## RuRhAgCu (space group F-43m), on the lattice of RuRhAgAl
PBEsol results
electronic density of states near the Fermi level (within about 0.2 eV): 1.448 states/eV per atom
average band velocity magnitude at E_F: 2.288 10⁵ m/s
spin polarization near the Fermi level: 27.03 %
largest local spin magnetic moment μ_spin: 0.844 μB

## NaMo6Se2S6 (space group R-3)
r2SCAN results
mass per unit volume: 5.40 g/cm³
energy of cohesion: 4.65 eV per atom
DOS at E_F: 0.541 per eV per atom

## HfZrTi2N2 (space group Amm2)
PBEsol results
electronic density of states near the Fermi level (within about 0.2 eV): 0.490 states/eV per atom
Voigt–Reuss–Hill shear modulus: 112.9 GPa
polycrystalline Young's modulus (Hill): 286.3 GPa
orientationally averaged unscreened plasma frequency: 3.697 eV
directionally averaged resistivity–mean free path product: 14.45 10⁻¹⁶ Ω m²
Poisson's ratio (Hill): 0.268

## RaBa(CO3)2 (space group R3m)
r2SCAN results
magnetic moment: 0.00 μB/atom

## Ca2Pt2Hg (space group Immm)
phonons alone in r2SCAN, at 300 K results
electronic mean free path ℓ at room temperature calculated with r²SCAN: 12.1 nm

## Sr2MnFeO6 (space group Fm-3m)
r2SCAN results
magnetic moment: 0.70 μB/atom

## Rb2SiF6 (space group Fm-3m)
PBEsol results
remark: doubtful
harmonic mean of the directional hole effective masses: 8.375 m_e

## SrMgSi (space group P-6m2)
PBE+D3(BJ) results
cell volume per atom: 26.8 Å3/atom

## LiBaIrH6 (space group R3m)
HSE06 results
calculated lowest direct bandgap: 4.51 eV

## zincblende AlSb, ε_biax = +1.5% in the (001) plane, all other strains zero
PBEsol results
ΔE vs. the undeformed cell: 4.588 meV/atom
average in-plane normal stress (+ tensile, − compressive): 1.704 GPa

## AgC4N3 (space group R-3c)
G0W0 from r2SCAN results
calculated E_g,dir − E_g (G0W0, no excitonic effects): 0.00 eV

## rock-salt AgCl (space group Fm-3m), at 2 GPa
PET-OMAD-S (machine-learned potential) results
Voigt–Reuss–Hill shear modulus: 8.25 GPa
polycrystalline Young's modulus (Hill): 23.74 GPa
elastic tensor component C11: 94.84 GPa
elastic tensor component C12: 49.21 GPa
elastic tensor component C44: 3.49 GPa
Poisson's ratio (Hill): 0.439
observed: AgCl (Fm-3m): C12 39.1 GPa (at a low temperature, from ultrasonic speeds of sound, on a single crystal); AgCl (Fm-3m) at ambient pressure: shear modulus 7.1 GPa, Young's modulus 20 GPa, C44 6.25 GPa (single crystal, 293 K, ultrasonic); AgCl (NaCl structure, Fm-3m) at ambient pressure: C11 60 GPa; AgCl (rock salt, Fm-3m) at ambient pressure: Poisson's ratio 0.413 (300 K, Hill average of single-crystal constants, ultrasonic pulse)

## Y2NiAs2 (space group P63/mmc)
PBE results
ΔH_f: -1.26 eV per atom

## Ir2RhPt (space group I4/mmm)
r2SCAN results
elastic tensor component C13: 242.1 GPa
elastic tensor component C33: 496.7 GPa
elastic tensor component C44: 206.4 GPa
orientationally averaged unscreened plasma frequency: 8.678 eV
ω_p (basal plane): 8.762 eV
ħω_p,c: 8.507 eV

## Pu3Ru2Ag (space group P4/mmm)
PBE results
ΔH_f: -0.09 eV per atom

## SnSi2O6 (space group C222), at p = 2 GPa
CHGNet 0.3.0 (machine-learned potential) results
cell volume per atom: 16.4 Å3/atom

## Fe2AlB2 MAB phase
PBEsol+DMFT at 600 K with a fixed double counting results
DMFT magnetic-ion character of the band-edge states (lesser of the two edge values, 0 if there is no gap or a broad band defines it): 0.0 %

## CaRhF5 (space group C2/c)
r2SCAN results
calculated lowest direct bandgap: 1.28 eV

## zincblende ZnSe
PET-OMAD-S (machine-learned potential) results
cell volume per atom: 22.4 Å3/atom
observed: volume 22.76 Å³/atom (diffraction)

## AlGa2BNP3 (space group Pm)
PBEsol results
bulk modulus: 116 GPa

## GeSSe (space group P3m1), atomically thin sheet, thickness 1 layer
PBE+D3(BJ) results
energy of cleavage: 0.37 J/m²

## SiPN3 (space group Cc)
PBE results
mass per unit volume: 2.91 g/cm³
energy relative to the most stable decomposition products: 12 meV/atom
energy of cohesion: 5.40 eV per atom

## scheelite-type NaReO4
optB86b-vdW results
calculated bandgap energy: 3.58 eV

## LaRu2Ge2 (space group I4/mmm)
PBEsol results
electronic density of states near the Fermi level (within about 0.2 eV): 0.466 states/eV per atom
orientationally averaged unscreened plasma frequency: 4.125 eV
ω_p (basal plane): 3.228 eV
ħω_p,c: 5.497 eV
directionally averaged resistivity–mean free path product: 16.28 10⁻¹⁶ Ω m²
resistivity–mean free path product in the basal plane: 25.31 10⁻¹⁶ Ω m²